{"compound": "AgAu2O4", "space_group": "I41/a", "method": "r2SCAN meta-GGA", "remark": "without LO-TO splitting", "highest zone-center phonon frequency [cm⁻¹]": 622}
{"compound": "Ti2TaP2", "space_group": "P4/mbm", "method": "r2SCAN meta-GGA", "unscreened plasma energy of free electrons [eV]": 3.92, "least unscreened plasma energy over polarisations [eV]": 3.28, "lowest plasmon [eV]": 20.60, "plasmonic quality −ε1/ε2 at 633 nm": 0.20, "sunlight absorbed by an opaque piece [%]": 41, "daylight through a 10 nm film [%]": 28}
{"compound": "chalcopyrite AgFeSe2", "method": "r2SCAN meta-GGA", "volume [Å³ per atom]": 24.0}
{"compound": "Sr3CaS4", "space_group": "Cmmm, #65", "system": "at a temperature of 300 K", "method": "r2SCAN+rVV10", "cubic forces at classical thermal displacements percent of harmonic": 17, "four phonon percent of heat carrying phonons scattering": 7, "tunnelling percent of conductivity": 1}
{"compound": "La2Rh4SnSb3", "space_group": "P-4m2, #115", "method": "r2SCAN meta-GGA", "net magnetic moment [μB per atom]": 0.08}
{"compound": "tricalcium tungstate (Ca3WO6)", "space_group": "R-3, #148", "method": "r2SCAN meta-GGA", "remark": "without LO-TO splitting", "highest zone-center phonon frequency [cm⁻¹]": 810, "observed": "Ca3WO6 (P21/c): highest zone-centre phonon 811 cm⁻¹ (powder, Raman)"}
{"compound": "LiSrP", "space_group": "P63/mmc, #194", "method": "HSE06 hybrid DFT", "computed band gap [eV]": 2.06}
{"compound": "K2NaYI6", "space_group": "R3, #146", "method": "r2SCAN+rVV10", "field gradient Vzz (Na) [×10²¹ V/m²]": 0.083, "field gradient's asymmetry (Na)": 0.00, "quadrupole coupling size (Na) [MHz]": 0.209, "highest NQR line (Na) [MHz]": 0.105, "field gradient Vzz (Y) [×10²¹ V/m²]": 0.199, "field gradient's asymmetry (Y)": 0.00}
{"compound": "C3H4LiN7O", "space_group": "P-1, #2", "system": "mobile electrons", "method": "HSE06 with spin–orbit coupling", "highest power factor over relaxation time (300 K) [×10¹⁰ W/(m K² s)]": 5.0, "highest power factor over relaxation time (600 K) [×10¹⁰ W/(m K² s)]": 9.5, "highest power factor over relaxation time (900 K) [×10¹⁰ W/(m K² s)]": 12}
{"compound": "KNa8V3O3S9", "space_group": "Cc", "system": "temperature: 300", "method": "Boltzmann equation in r2SCAN", "mean width of the phonons, as a share of their frequency, at 300 K by the Boltzmann equation in r2SCAN [%]": 8.75}
{"compound": "KFe4(PO4)3", "space_group": "P21/c, #14", "method": "r2SCAN+U", "magnetisation [T]": 0.36}
{"compound": "BaSm2S4", "space_group": "Pnma, #62", "method": "r2SCAN+rVV10", "remark": "4f levels left out", "computed least direct gap [eV]": 2.01}
{"compound": "CoNi2Rh", "space_group": "Ama2, #40", "method": "r2SCAN meta-GGA", "computed band gap [eV]": 0.00}
{"compound": "NiVTe2", "space_group": "P-3m1, #164", "method": "r2SCAN+rVV10", "formation energy [eV per atom]": -0.32}
{"compound": "TiVAu", "space_group": "P4/nmm, #129", "method": "r2SCAN meta-GGA", "formation energy [eV per atom]": -0.28}
{"compound": "Ba2MnTeO6", "space_group": "P4/mmm, #123", "method": "r2SCAN+rVV10", "density of states within about 0.2 eV of the Fermi level [states/eV per atom]": 0.096, "spin polarisation near the Fermi level [%]": 36.19, "largest spin moment on one atom [μB]": 3.665, "observed": "Ba2MnTeO6 (Fm-3m): ordered moment 4.34 μB (for Mn, 2.1 K, neutron powder diffraction)"}
{"compound": "Li4FeTeO6", "space_group": "C2, #5", "method": "r2SCAN+U", "volume [Å³ per atom]": 9.5}
{"compound": "tripotassium tetracyanocuprate (K3Cu(CN)4)", "space_group": "R3c, #161", "method": "r2SCAN meta-GGA", "rms displacement at 298 K (N, c) [Å]": 0.183, "rms displacement at 298 K (N, perpendicular to c) [Å]": 0.199}
{"compound": "La3BiPO", "space_group": "P21/m, #11", "method": "r2SCAN+rVV10", "states at the Fermi level [per eV per atom]": 0.43}
{"compound": "Ag2ZrCl6", "space_group": "R-3", "method": "GGA-PBEsol", "formation energy [eV per atom]": -1.24}
{"compound": "Sc3Te", "space_group": "Cmcm, #63", "method": "r2SCAN meta-GGA", "plasma frequency [eV]": 2.50, "rms Fermi velocity [×10⁵ m/s]": 2.80, "resistivity times mean free path [×10⁻¹⁶ Ω m²]": 22.9, "lowest plasma frequency [eV]": 1.44, "highest plasma frequency [eV]": 3.16, "resistivity times mean free path along best axis [×10⁻¹⁶ Ω m²]": 14.8}
{"compound": "BeZn3S4", "space_group": "P-43m, #215", "method": "DFT-LDA", "Poisson's ratio (Hill average)": 0.294, "longitudinal speed of sound in a polycrystal [km/s]": 6.083, "transverse speed of sound in a polycrystal [km/s]": 3.283, "elastic Debye temperature [K]": 422.4}
{"compound": "InSe (0001) [P-6m2] covered by cubic CaO (100)", "method": "r2SCAN+rVV10 with HSE06 band edges", "valence offset (film less substrate) [eV]": 0.0924, "conduction offset (film less substrate) [eV]": 4.30}
{"compound": "Sc10Al3Sb3", "space_group": "P-62m, #189", "method": "r2SCAN meta-GGA", "net spin moment (with spin-orbit coupling) [μB per formula unit]": 1.26}